Q: What does r2SCAN+rVV10 give for CsTlGeTe5 in I4/mcm?
A: The mean Bader charge (Cs) is 0.76 e, the mean Bader charge (Tl) is 0.44 e, the mean Bader charge (Ge) is 0.47 e and the mean Bader charge (Te) is -0.33 e.

Q: What does r2SCAN + spin-orbit coupling give for holes in the valence band of orthorhombic cadmium beryllium telluride CdBeTe2 in Pmn21, No. 31?
A: The highest power factor over relaxation time (300 K) is 5.0 ×10¹⁰ W/(m K² s), the highest power factor over relaxation time (600 K) is 14 ×10¹⁰ W/(m K² s) and the highest power factor over relaxation time (900 K) is 24 ×10¹⁰ W/(m K² s).

Q: What does hybrid DFT (HSE06) give for F on O's site in ZnTaO3F in P-1 (site 2i at 0.21 0.38 0.9) (remark: further charges may be stable)?
A: The transition level above valence band (+1/-1) is 5.00 eV and the transition level below conduction band (+1/-1) is 0.98 eV.

Task: estimate the r2SCAN+U result for monoclinic Cu2 Ge1 Ni1 O4 in P2/m, No. 10 (600 K).
Answer: cubic forces at classical thermal displacements percent of harmonic 22, four phonon percent of heat carrying phonons scattering 20 and tunnelling percent of conductivity 3

Q: What does r2SCAN with HSE06 band edges give for the point defect Li_Ca in orthorhombic CaIn2S4 (calcium indium sulfide) in Cccm, No. 66 (optimal growth conditions for forming the defect) (remark: further charges may be stable)?
A: The formation energy with Fermi level in mid gap is 0.79 eV.

Task: estimate the hybrid DFT (HSE06) result for a monoclinic Bi1 S6 Sb3(001) slab in P21/m, No. 11 (terminated by S over S and Sb, from the bulk band edges).
Answer: surface electron affinity 4.95 eV

Q: What does DFT (r2SCAN) give for triclinic As1 Ca4 Hf1 S23 Sc7 Zr4 in P1, No. 1?
A: The bulk modulus is 48 GPa.

Task: estimate the hybrid DFT (HSE06) result for delafossite silver nickelate in R-3m, No. 166.
Answer: calculated gap of one spin 3.31 eV

Q: What does DFT (r2SCAN) give for hexagonal niobium selenide Nb3Se4 in P63/m, No. 176?
A: The plasma energy is 1.7 eV, the root mean square Fermi speed is 0.21 ×10⁶ m/s, the states of both spins at Fermi level is 0.58 per eV per atom, the electron phonon coupling lambda is 0.71, the transport electron phonon coupling is 1.11 and the phonon energy below which half of the transport coupling lies is 14 meV.

Q: What does SevenNet-0 (machine-learned potential) give for tetragonal cesium ytterbium chloride Cs2YbCl4 in I4/mmm, No. 139?
A: The lowest optical phonon at the zone centre (negative if imaginary) is 29.91 cm⁻¹.

Q: What does DFT (r2SCAN) give for the (100) surface of CuTi2O5 in C2/c (ending in CuO over O, from the bulk band edges)?
A: The surface ionization energy is 6.00 eV.

Task: estimate the hybrid DFT (HSE06) result for tetragonal Zr-W compound Zr8W in I4/mmm, No. 139 ((001) biaxial strain, ε = +1%).
Answer: calculated band gap 0.00 eV

Task: estimate the hybrid DFT (HSE06) result for Zn5TeSe4 in P3m1.
Answer: calculated least direct gap 1.46 eV

Q: What does DFT (r2SCAN) give for tetragonal SrAlCmO4 in I4mm, No. 107?
A: The sizes of spin moments (with spin-orbit coupling, Cm) is 6.27 μB.

Task: estimate the DFT (r2SCAN) result for rhombohedral indium rhodium fluoride InRhF6 in R-3, No. 148 (remark: doubtful).
Answer: hole mass (harmonic mean over directions) 5.853 m_e

Task: estimate the r2SCAN shifted to the HSE06 gap result for monoclinic B3 Ca4 Ho1 O10 in Cm, No. 8 (remark: 4f levels left out).
Answer: onset of direct absorption at 1 per μm 6.94 eV, calculated onset above band gap 0.70 eV, onset of direct absorption at 10 per μm 7.63 eV, direct absorption at 589 nm 0.00 per μm and efficiency of an ideal solar cell 0.5 μm thick by direct absorption 0.0 %

Task: estimate the DFT (r2SCAN) result for trigonal Ga1 Ge1 H1 Sr1 in P3m1, No. 156 (300 K).
Answer: frequency below which heat is carried in 100 nm grains (50%) 80 cm-1 and frequency below which heat is carried in 100 nm grains (90%) 137 cm-1

Task: estimate the DFT-PBEsol result for cubic SiB6 (silicon hexaboride) in Pm-3m, No. 221.
Answer: lowest optical phonon at the zone centre (negative if imaginary) -238.4 cm⁻¹

Task: estimate the r2SCAN+rVV10 shifted to the HSE06 gap result for Tl2ZrI5Cl in I4mm.
Answer: calculated onset above band gap 0.35 eV, onset of direct absorption at 10 per μm 2.93 eV, direct absorption at 589 nm 0.00 per μm and efficiency of an ideal solar cell 0.5 μm thick by direct absorption 11.3 %

Task: estimate the r2SCAN+rVV10 result for monoclinic tantalum tungsten selenide Ta4WSe10 in Cm, No. 8.
Answer: states at the Fermi level per eV per atom of its element (Ta 5d) 0.48, states at the Fermi level per eV per atom of its element (W 5d) 0.23 and states at the Fermi level per eV per atom of its element (Se 4p) 0.066

Task: estimate the DFT (r2SCAN) result for Sc5PtGa4 in P4/mmm.
Answer: width of hyperbolic range 0.00 eV and mean interband ε2 from 800 to 2500 nm 37

Q: What does HSE06+D3 give for orthorhombic rhenium boride Re3B in Cmcm, No. 63?
A: The lattice constant a is 2.858 Å, the lattice constant b is 9.236 Å and the lattice constant c is 7.193 Å.
Measurements on it find a = 2.89, b = 9.313, c = 7.258 Å (diffraction, on the paper's own axes).

Q: What does DFT (r2SCAN) give for BaSr2In4O9 in R32 (remark: doubtful)?
A: The hole mass (harmonic mean over directions) is 1.337 m_e.

Q: What does r2SCAN+rVV10 with HSE06 band edges give for Se vacancy in 3R-MoSe2 in R3m (site 3a at 0 0 0.42, in the growth that favours it most)?
A: The formation energy with Fermi level in mid gap is 1.85 eV.

Q: What does DFT (r2SCAN) give for hexagonal titanium iron boride TiFeB in P-62m, No. 189?
A: The net moment is 0.00 μB/atom.

Q: What does hybrid DFT (HSE06) give for orthorhombic neodymium aluminum selenide Nd3AlSe6 in Cmc21, No. 36 (remark: 4f levels left out)?
A: The calculated band gap is 2.46 eV.

Task: estimate the r2SCAN+rVV10 result for F-43m BN(110) on Pnma InSbS3(001).
Answer: work of separation 0.327 J/m², shortest distance across 2.13 Å and interface dipole 0.716 eV

Q: What does DFT (r2SCAN) give for orthorhombic Ba-Pd-Au compound Ba2PdAu3 in Pmm2, No. 25?
A: The nearest neighbours (Pd–Au) is 2.70 Å, the nearest neighbours (Au–Au) is 2.79 Å, the nearest neighbours (Ba–Au) is 3.40 Å and the nearest neighbours (Ba–Pd) is 3.41 Å.

Task: estimate the r2SCAN+rVV10 result for triclinic In2 S1 Se3 Zn1 in P1, No. 1 (600 K).
Answer: frequency below which heat is carried in 100 nm grains (50%) 39 cm-1 and frequency below which heat is carried in 100 nm grains (90%) 73 cm-1

Q: What does hybrid DFT (HSE06) give for orthorhombic Cd1 Hg1 Mg2 S2 Se2 in Pmm2, No. 25?
A: The density is 4.681 g/cm³, the mean distance to the nearest neighbour is 2.520 Å, the lattice constant a is 4.194 Å, the lattice constant b is 8.413 Å, the lattice constant c is 5.868 Å and the mean distance from Cd to its 4 nearest neighbours is 2.600 Å.

Q: What does r2SCAN+rVV10 give for hexagonal lanthanum platinum antimonide LaPtSb in P63/mmc, No. 194?
A: The reflectance (450 nm) is 43 %, the reflectance (550 nm) is 41 %, the reflectance (633 nm) is 49 % and the reflectance (650 nm) is 50 %.

Q: What does DFT (r2SCAN) give for trigonal yttrium zirconium palladium antimonide YZrPd2Sb2 in P-3m1, No. 164?
A: The lowest optical phonon at the zone centre (negative if imaginary) is -41.75 cm⁻¹.